Calculated properties

r²SCAN+rVV10 gives the 119Sn Mössbauer effect in strontium tin sulfide Sr$_2$SnS$_4$ (Ama2) a chemical isomer shift of tin relative to SnO$_2$ or CaSnO$_3$ of 1.29 mm/s, a tin quadrupole splitting Δ of -0.34 mm/s, an EFG tensor eigenvalue V$_{zz}$ for Sn of 3.97 ×10²¹ V/m² and an asymmetry parameter η of the Sn EFG tensor of 0.52.

r²SCAN+U+rVV10 shifted to the HSE06 gap gives molybdenum(V) oxide (Mo$_2$O$_5$) (Pmmn) a long-wavelength index of refraction of 2.45, an electronic dielectric constant of 6.00, a 589 nm refractive index of 2.75, a double refraction at long wavelengths of 0.179, a birefringence at 589 nm of 0.449 and a threshold energy for direct absorption of 1 per micrometer of 1.86 eV.

HSE gives the (100) face of barium triselenide (BaSe$_3$) (P$\bar{4}$2$_1$m) (terminated by Se over BaSe, from the bulk band edges) a surface EA of 4.08 eV.

r²SCAN+rVV10 gives Cc Cu2SiS3(010) on C2221 Y3TaO7(100) an ideal work of separation of 1.13 J m⁻², a smallest cross-interface atomic separation of 1.64 Å and an interfacial dipole of 2.16 eV.

r²SCAN gives Er$_2$O$_2$(CN$_2$) (P$\bar{3}$m1) an electronic dielectric constant of 3.80, a phonon contribution to the static permittivity of 6.94, an optical index n of 1.95, a birefringence of 0.292, an optical reflectivity at photon energies below E$_g$ of 0.104 and an α$_e$ of 10.8 Å³ per formula unit.

the study of a defect (r²SCAN, along one configuration coordinate) predicts that $\mathrm{Co_{Al}}$ in ordered Ga$_{0.25}$Al$_{0.75}$N (Pm) has a FWHM of the defect emission band at 300 K of 0.52 eV and a HR factor of the defect of 6.4.

r²SCAN+rVV10 predicts that P4/mcc NbTe4(110) on I4/m CsAgO(110) (remark: this method failed a lab check: work of separation) has an ideal work of separation of 0.17 J m⁻².

HSEsol predicts that the calcium hafnium oxide Ca$_3$Hf$_2$O$_7$ (Cmc2$_1$) has an E$_f$ of -3.46 eV/atom.

HSE06+D3 predicts that AlB2-type chromium diboride has a bulk elastic modulus of 261 GPa. Experiment gives CrB2 (P6/mmm) a bulk modulus of 228 GPa.

r²SCAN predicts that the strontium gallium phosphide SrGa$_2$P$_2$ (R$\bar{3}$m) (temperature: 600 K) has an ω at 50% κ$_{ph}$ accumulation (100 nm grains) of 86 1/cm and an ω at 90% κ$_{ph}$ accumulation (100 nm grains) of 145 1/cm.

r²SCAN with HSE06 band edges predicts that $\mathrm{O_{F}}$ in platinum tetrafluoride (PtF$_4$) (Fdd2) (Wyckoff position 16b at (0.12, 0.09, 0.26)) has a number of unpaired electrons in the +1 charge state of 0.00, a number of unpaired electrons in the 0 charge state of 1 and a number of unpaired electrons in the -1 charge state of 0.00.

r²SCAN+rVV10 predicts that C$_{10}$H$_{14}$CoN$_8$O$_2$ (P$\bar{1}$) has an E$_f$ of -0.13 eV/atom.

r²SCAN+rVV10 gives GdBr2F (P63/mmc, no. 194) an EFG tensor eigenvalue V$_{zz}$ for Gd of 15.6 ×10²¹ V/m², an asymmetry parameter η of the Gd EFG tensor of 0.00, a magnitude of C$_Q$(Gd) of 480 MHz, a maximum gadolinium nuclear quadrupole resonance (NQR) frequency of 240 MHz, an EFG tensor eigenvalue V$_{zz}$ for Br of 1.76 ×10²¹ V/m² and an asymmetry parameter η of the Br EFG tensor of 0.00.

r²SCAN+rVV10 gives Sr2YTaO6 (I4/m) a magnetic moment of 0.00 μB/atom.

r²SCAN gives the samarium thorium sulfide Sm$_2$ThS$_5$ (Pnma) an rms displacement of Sm along the a axis at 298 K of 0.088 Å, a square root of the b-axis mean-square displacement of Sm at 298 K of 0.089 Å, a root-mean-square displacement of samarium along the c axis at 298 K of 0.085 Å, an rms displacement of Th along the a axis at 298 K of 0.082 Å, a square root of the b-axis mean-square displacement of Th at 298 K of 0.068 Å and a root-mean-square displacement of thorium along the c axis at 298 K of 0.075 Å.

r²SCAN + spin-orbit coupling predicts that BaAg$_2$SnSe$_2$S$_2$ (C2) (remark: The undoped crystal's own electrons and holes change the coefficient by 10 μV/K or more up to 10¹⁸ per cm³ at 900 K, and the second set's often at heavier doping and lower temperature too. Those values hang on the gap, and on giving electrons and holes the same relaxation time. r2SCAN usually makes a gap too narrow. HSE06 gives these bands a gap of 1.14 eV) has an intrinsic electron or hole concentration at 300 K of 3.6e+13 cm⁻³, an intrinsic electron or hole concentration at 600 K of 4.4e+16 cm⁻³ and an intrinsic electron or hole concentration at 900 K of 6.6e+17 cm⁻³.

r²SCAN predicts that NiIr$_2$Zn$_3$ intermetallic (Cmmm) has a reflectance at 450 nm of 50 %, a reflectance at 550 nm of 54 %, a reflectance at 633 nm of 54 % and a reflectance at 650 nm of 54 %.

r²SCAN0 predicts that KTiO(AsO4) (Pna21) (remark: of the electrons alone, at long wavelengths) has an optical index n of 1.76 and a birefringence of 0.0865. As measured, KTiO(AsO4) (Pna21) has a size of the birefringence of 0.0863 (at 1064 nm).

HSE gives $\mathrm{Zn_{Ga}}$ in monoclinic gallium(III) oxide (4i Wyckoff site with reduced coordinates (0.09, 0, 0.29)) (remark: further charges may be stable) a no-phonon line energy for electron trapping by the defect in charge state 0 of 3.22 eV, a lattice relaxation energy for electron capture by the 0 charge state of 1.25 eV, a mean phonon energy ħω for electron capture at q = 0 of 52 meV, a lower limit of the Huang-Rhys parameter for electron capture at q = 0 of 23.9, a classical electron capture barrier ΔE$_b$ (initial charge 0) of 0.78 eV and an emission peak energy for radiative electron capture in charge state 0 of 1.97 eV.

r²SCAN with HSE06 band edges gives $\mathrm{Ni_{Ca}}$ in strontium calcium oxide SrCa$_2$O$_3$ (P$\bar{3}$m1) a zero-phonon line energy E$_{ZPL}$ for capture of a hole by the defect with charge -1 of 3.75 eV, a relaxation energy for hole capture in charge state -1 of 1.68 eV, a mean energy of the phonons coupled to hole capture by a centre of charge -1 of 32 meV, a lower-bound Huang-Rhys factor for capture of a hole by the defect with charge -1 of 52.1, a crossing-point barrier for nonradiative multiphonon hole capture by the center in charge state -1 of 0.63 eV and a peak emission energy E$_{em}$ for hole capture at charge -1 (if radiative) of 2.06 eV.

TM gives the (001) face of Sc$_2$GaSn$_3$ intermetallic (I4$_1$/amd) (d$_{slab}$ = 15.1 Å) a theoretical band gap E$_g$ of 0.00 eV.

r²SCAN gives Yb$_3$B$_5$O$_{12}$ (Pmna) a theoretical direct gap E$_g$^dir of 0.72 eV and a theoretical energy gap including spin-orbit interaction of 0.56 eV.

r²SCAN+rVV10 predicts that WMo3Se2S6 (P-6m2) has a theoretical band gap E$_g$ of 0.81 eV.

r²SCAN predicts that the sodium hafnium phosphide Na$_8$HfP$_4$ (Fd$\bar{3}$m) has an electron density-of-states effective mass of 0.57 m₀, an effective DOS N$_c$ (T = 300 K) of 1.1e+19 cm⁻³, a ΔE to next CB of 0.29 eV, a m$_h$ of 1.7 m₀, a hole density-of-states effective mass of 3.1 m₀ and an effective density of states for holes at T = 300 K of 1.4e+20 cm⁻³.